| compound | space group | system | method | remark | result | observed |
|---|---|---|---|---|---|---|
| ScAuSi | P63mc | - | r2SCAN | - | DOS at EF 0.15 per eV per atom | - |
| monoclinic C5H7N3O2S | #14 | - | r2SCAN+rVV10 | - | average volume per atom 9.9 Å³/atom | volume 10.78 Å³/atom (293 K, diffraction) |
| bilayer with CaI2 on top of ZrSe2 | - | - | HSE06 with r2SCAN's spin-orbit shift | - | theoretical band gap Eg of ZrSe2 1.08 eV; theoretical band gap Eg of CaI2 4.65 eV | - |
| monoclinic C16H14N4O | #4 | - | r2SCAN+rVV10 | - | Vzz at the O nucleus 17.4 ×10²¹ V/m²; EFG asymmetry parameter η at the O site 0.72; O quadrupolar coupling constant CQ (absolute value) 10.8 MHz; highest NQR transition frequency for O 2.98 MHz | - |
| Bi(0001) on MgCO3(10−14) (calcite structure) | - | - | r2SCAN+rVV10 | - | interfacial spacing d 2.80 Å | - |
| cubic Sc3TaOs4 intermetallic | #229 | (211) facet | r2SCAN | - | E_surf 2.73 J m-2 | - |
| FeSiO3 | Pbca | - | PBEsol | it relaxed far from the starting structure | lattice parameter along the a axis 5.287 Å; lattice parameter b 18.973 Å; cell parameter along the c axis 8.747 Å | a = 5.236 Å (293 K, powder X-ray diffraction, on the paper's own axes) |
| rhombohedral Ti7C6N | #148 | - | r2SCAN | - | rigidity modulus 208 GPa; elastic modulus 495 GPa | - |
| tetragonal magnesium borohydride (Mg(BH4)2) | #102 | electron carriers | HSE06+SOC | - | Seebeck coefficient α for a doping density of 1e+18/cm³ at 900 K -576 μV/K; Seebeck coefficient α for a doping density of 1e+19/cm³ at 900 K -378 μV/K; Seebeck coefficient α for a doping density of 1e+20/cm³ at 900 K -191 μV/K | - |
| Zr3ZnC | Cmcm | - | r2SCAN | - | a-axis plasma energy 4.4 eV; plasma energy ħω_p in the b direction 2.3 eV; ωp (E ∥ c) 2.3 eV | - |
| amorphous aluminum silicon titanium oxide (Si/(Al+Si+Ti) = 0.22, Ti/(Al+Si+Ti) = 0.08) | - | - | r2SCAN+rVV10 | a learned potential made the glass | mean Z*_Al 2.83 e; mean Z*_O -1.83 e; mean Z*_Si 3.26 e; mean Z*_Ti 3.86 e | - |
| cubic scandium zirconium fluoride ScZrF6 | #225 | - | r2SCAN | - | energy span of the magnon dispersion 210 meV | - |
| high-temperature germanium diselenide | - | As_Se | the study of a defect (r2SCAN+rVV10, against HSE06's band edges) | - | E_form (mid-gap Fermi level, growth conditions favoring the defect) 1.06 eV | - |
| tetragonal scandium hafnium boride ScHf2B2 | #127 | - | r2SCAN | - | K0 152 GPa | - |
| orthorhombic Li2MnGeO4 | #31 | - | HSE06 | - | theoretical Eg^dir 4.00 eV | - |
| ScCo2Al | Pmma | - | r2SCAN | - | real part of the dielectric function at 633 nm -0.20; imaginary dielectric function ε2(633 nm) 23 | - |
| cubic calcium hexaboride (CaB6) | #221 | - | r2SCAN | - | imaginary part of the dielectric constant due to interband transitions at 3 eV 7.0; imaginary part of the dielectric constant due to interband transitions at 5 eV 8.7 | - |
| tetragonal La14YAl intermetallic | #123 | - | r2SCAN | - | avg. Bader charge (La) 0.08 e; avg. Bader charge (Y) 0.32 e; avg. Bader charge (Al) -1.48 e | - |
| monoclinic CsTi2(PO3F)2(PO4)F2 | #13 | - | r2SCAN | - | mass per unit volume 2.92 g/cc | - |
| rhombohedral MgZn7Ga12 intermetallic | #148 | - | r2SCAN | - | volume-normalized absorption cross section of a small nanosphere in water (400–700 nm) 4.7 μm²/μm³; volume-normalized absorption cross section of a small nanosphere in water (700–1350 nm) 1.3 μm²/μm³ | - |
| Na2Au | I4/mcm | - | r2SCAN+SOC | The undoped crystal's own electrons and holes change the coefficient by 10 μV/K or more up to 10²¹ per cm³ at 300 K, up to 10²¹ at 600 K and up to 10²¹ at 900 K, and the second set's often at heavier doping and lower temperature too. Those values, of which some even have their sign reversed, hang on the overlap, and on giving electrons and holes the same relaxation time. r2SCAN can close a real gap | Seebeck coefficient Sa of the undoped material at 300 K -4 μV/K; Seebeck coefficient Sa of the undoped material at 600 K -9 μV/K; Seebeck coefficient Sa of the undoped material at 900 K -13 μV/K; Seebeck tensor component Scc at 300 K without doping -1 μV/K; Seebeck tensor component Scc at 600 K without doping -1 μV/K; Seebeck tensor component Scc at 900 K without doping -1 μV/K | - |
| trigonal lanthanum bismuth aluminum oxide LaBiAl2O6 | #164 | using the LaYAl2O6 cell parameters | r2SCAN | - | average nearest-neighbor distance ⟨dNN⟩ 1.932 Å; average nearest-neighbor distance at the 6-coordinate Bi site 2.330 Å | - |
| monoclinic Cr(PO4)F | #15 | - | r2SCAN+U | - | logarithmic derivative of the magnetic moment with respect to volume 0.75; bulk modulus (K) 81.5 GPa | - |
| trigonal sodium barium chromium chloride NaBaCrCl6 | #149 | - | r2SCAN+SOC | - | magnetocrystalline anisotropy K 0.0032 MJ/m³; E_MAE 0.0049 meV per magnetic atom | - |